α-PbO2-type GeO2 (space group Pbcn) | Slack's formula on r2SCAN's elastic constants | lattice thermal conductivity at 300 K from the Slack model: 26.9 W/(m·K); vs experimental value: GeO2 (P42/mnm): thermal conductivity 52.9 W/(m K) (film, 1100 nm, along c, 300 K, time-domain thermoreflectance)